trigonal VNpSrO6 (P312) / r²SCAN+U / unsigned quadrupole coupling constant (QCC) of V: 12.3 MHz / highest-frequency V NQR line: 2.63 MHz / V_zz at the O nucleus: -2.35 ×10²¹ V/m² / asymmetry parameter η of the O EFG tensor: 0.82 / unsigned quadrupole coupling constant (QCC) of O: 1.45 MHz / highest-frequency O NQR line: 0.397 MHz
InAs1−xPx (x = 0.25)/InxAl1−xAs (x = 0.75) heterojunction, (001) orientation, at the in-plane lattice constant of InAs0.5625P0.4375 / HSE06 with spin–orbit coupling / CBO (second layer − the first layer): 0.215 eV / VBO (first layer − the second layer): 0.059 eV / theoretical energy gap of the first layer: 0.551 eV / theoretical energy gap of the second layer: 0.824 eV
tetragonal InZn2Zr2 (P4/mbm) / r2SCAN / In 5p orbital occupancy per atom: 2.7 / mean energy of the filled indium 5p states measured from the Fermi level: -2.93 eV
cubic Al6Ba4O13 (I-43m), temperature: 300 / Boltzmann equation in PET-MAD, on a structure that the potential relaxed and DFT didn't / ratio of coherences' conductivity κ_C to total lattice thermal conductivity at 300 K (Boltzmann equation, machine-learned force field): 36.67 % / relative contribution of four-phonon processes to the scattering of heat-carrying modes at 300 K, from the Boltzmann transport equation with a machine-learned potential: 15.2 % / MLIP-BTE mean free path Λ_50 at 50% thermal conductivity accumulation at 300 K: 2.1 nm / lattice contribution to the a-axis thermal conductivity at 300 K (MLFF + BTE): 1.49 W/m-K / lattice thermal conductivity along the b axis at 300 K from the Boltzmann transport equation with a machine-learning potential: 1.49 W/m-K / c-axis lattice thermal conductivity at 300 K from the Boltzmann transport equation with a machine-learned potential: 1.49 W/m-K
orthorhombic SnMnMg (Pnma) / HSE06 / theoretical band-gap energy: 0.00 eV
tetragonal Pt8Co (I4/mmm), at 5 gigapascals / HSEsol / magnetization M: 0.50 Bohr magnetons per atom
orthorhombic MnCoLiO4 (Imma) / r²SCAN+U / formation enthalpy: -1.82 eV per atom
monoclinic V2Ti3O9 (C2/c) / r²SCAN+U / second-order elastic constant C44: 113 GPa / second-order elastic constant C55: 78.3 GPa / second-order elastic constant C66: 103 GPa / second-order elastic constant C15: 5.3 GPa / second-order elastic constant C25: 5.7 GPa / second-order elastic constant C35: -29.1 GPa
triclinic SrCaVP2O8 (P-1) / r²SCAN+U / electron effective mass at 23° from [1−10]: 0.57 m_0 / effective electron mass at 8° to the ab-plane normal: 0.83 m_0 / electron effective mass at 14° from [110]: 0.88 m_0
Fe10OF19 (P1) / r²SCAN+U / formation enthalpy: -2.48 eV per atom
Fddd Sc2S3(001) on Pnma GeS(001) / r²SCAN+rVV10 with HSE06 band edges / VBO (film − the substrate): -0.82 eV / CBO (film − the substrate): -0.58 eV
Ca2Rh12Si7 (P-6) / r2SCAN / Fermi-level density of states: 0.46 per eV per atom
tetragonal Hg2CuBS4 (I-4), at T = 300 K / r2SCAN / upper cut-off frequency enclosing 50% of the integrated spectral thermal conductivity κ(ω): 25 cm⁻¹ / upper cut-off frequency enclosing 90% of the integrated spectral thermal conductivity κ(ω): 167 cm⁻¹
orthorhombic ordered CuGa0.5Al0.5Se2 (Aem2), under biaxial strain of +1.2% in the (001) plane / r2SCAN / mean atomic volume: 22.0 Å³ per atom
triclinic In3AsSe6 (P-1), In_i defect / r²SCAN+rVV10 with HSE06 band edges (remark: further charges may be stable) / ZPL (h⁺ capture at q = +2): 1.14 eV / relaxation energy for hole capture in charge state +2: 0.36 eV / mean phonon energy E_ph for capture of a hole by the +2 charge state: 18 meV / lower-bound estimate of the Huang–Rhys parameter S for hole trapping in charge state +2: 20.2 / ΔE_b (classical, nonradiative hole capture, q = +2): 0.41 eV / E_em (radiative h⁺ capture, initial charge +2): 0.78 eV
trigonal Nb2AuAgSe4 (P-3m1) / r2SCAN / ρ × λ (worst axis): 157 ×10⁻¹⁶ Ω m²
Rb2AsH (Cmcm) / r²SCAN+rVV10 / average Bader charge of Rb: 0.74 e / average Bader charge of As: -1.09 e / average Bader charge of H: -0.40 e
rhombohedral Y3CeNa4Se8 (R-3m) / r²SCAN+rVV10 / electron effective mass for density of states calculations: 1.1 m_0 / effective conduction band density of states (300 K): 3e+19 cm⁻³ / ΔE to next CB (same spin): 0.00 eV / valence-band density-of-states effective mass: 20 m_0 / 300 K effective density of valence-band states N_V: 2.2e+21 cm⁻³ / VB1–VB2 splitting in the spin channel of the VBM: 1.53 eV
Cu2CdZrS2Se2 (Fmm2) / SevenNet-0 (machine-learned potential) / minimum optical phonon frequency ω_min at the Γ point (imaginary modes negative): 35.44 cm⁻¹
2H-AlCuO2 (P63/mmc), biaxially strained by +1.5% in the (10-10) plane, cell otherwise fixed / HSE06 (remark: doubtful) / hole effective mass m_h* harmonically averaged over directions: 3.345 m_0 [experimental value: unstrained AlCuO2 (delafossite 3R, R-3m): hole mass 0.6 m_e (single crystal, in the basal plane, 300 K, ARPES)]
tetragonal NiCoCaP2 (I-4m2) / r2SCAN / logarithmic derivative of the magnetic moment with respect to volume: 0.97 / bulk modulus under hydrostatic loading: 121 GPa
Ni3Nb, thin (0001)-oriented layer, approximately 13 Å thick, with V on the outermost Nb sites / HSE06 (remark: doubtful) / electron work function: 4.47 eV
tetragonal Zn2AuCaGe (I4mm) / r2SCAN / modulus of rigidity (G): 31.6 GPa / elastic modulus: 83.6 GPa / lateral contraction ratio ν: 0.32 / density ρ: 7.59 g/cm3 / bulk modulus under hydrostatic loading: 77.7 GPa / universal anisotropy: 0.48
monoclinic Sn2InAu8 (C2/m), under biaxial strain of -2.25% in the (001) plane / PBEsol / length of lattice vector a: 14.89 Å / unit-cell parameter b: 4.042 Å / c-axis length: 6.932 Å / density ρ: 15.67 g/cm3 / nearest-neighbor distance averaged over all atoms: 2.853 Å / shortest bond length from Au to its first coordination sphere: 2.828 Å